Calculated properties

HSE06 gives KAlSb₄ in Pnma a calculated smallest valence-to-conduction band separation at the same k-point of 0.71 eV, a calculated band gap with SOC of 0.63 eV and a calculated SOC-corrected minimum direct gap of 0.63 eV. HSE06 predicts that ZnBeTe₂ in Pna2₁ has a calculated smallest valence-to-conduction band separation at the same k-point of 2.76 eV. HSE06 gives SmZnAsO in P4/nmm (remark: 4f levels left out) a calculated smallest valence-to-conduction band separation at the same k-point of 1.77 eV. In the lab, it shows a band gap of 1.9 eV (optical). r²SCAN gives BaSrTi₂O₆ in P4/mmm a calculated smallest valence-to-conduction band separation at the same k-point of 2.42 eV. In experiments on BaSrTi2O6 (alloy, Pm-3m), the smallest direct gap is 3.96 eV (film, optical transmittance). r²SCAN predicts that Ca₃Sn₂ in P4₃2₁2 has a calculated smallest valence-to-conduction band separation at the same k-point of 0.72 eV and a calculated band gap with SOC of 0.42 eV. HSE06 predicts that MgNb₄Se₈ in C2/m has a calculated smallest valence-to-conduction band separation at the same k-point of 0.28 eV. HSE06 predicts that Al₅P₃S₃ in Pmm2 has a calculated smallest valence-to-conduction band separation at the same k-point of 2.52 eV and a calculated band gap with SOC of 2.51 eV. HSE06 gives Tl₃Cd₂NiF₉ in P-3m1 a calculated smallest valence-to-conduction band separation at the same k-point of 4.88 eV and a calculated band gap with SOC of 4.73 eV. HSE06+D3 gives tetradymite-type Bi₂TeSe₂ a calculated smallest valence-to-conduction band separation at the same k-point of 1.04 eV, a D_calc of 8.07 g/cm³ and an E_hull (compound itself excluded from the hull) of 39 meV atom⁻¹. Experimentally, it has a density of 7.94 g/cm³ (tetradymite structure, from X-ray cell). Experimentally, Bi2TeSe2 (alloy, R-3m) has a band gap of 0.25 eV (ARPES at 10-80 K). HSE06 gives SiS in Cmc2₁ a calculated smallest valence-to-conduction band separation at the same k-point of 1.13 eV. HSE06 predicts that NaLiCaCl4 in Imma has a calculated smallest valence-to-conduction band separation at the same k-point of 6.90 eV and a calculated band gap with SOC of 6.89 eV. HSE06 predicts that Fr₂KCrCl₆ in Fm-3m has a calculated smallest valence-to-conduction band separation at the same k-point of 4.19 eV and a calculated band gap with SOC of 4.15 eV. r²SCAN gives ZrSn₂O₆ in P-31m a calculated smallest valence-to-conduction band separation at the same k-point of 3.95 eV and a calculated band gap with SOC of 3.95 eV. HSE06 predicts that SrZnF4 in I41/a has a calculated smallest valence-to-conduction band separation at the same k-point of 7.61 eV and a calculated band gap with SOC of 7.60 eV. HSE06 gives Ba₂PH in P2₁/c a calculated smallest valence-to-conduction band separation at the same k-point of 1.79 eV and a calculated band gap with SOC of 1.80 eV. PBE0 gives Ce₂O₃ in P-3m1 (on the r2SCAN+U structure) a calculated smallest valence-to-conduction band separation at the same k-point of 3.76 eV. As measured, it has a band gap of 2.4 eV (optical measurement).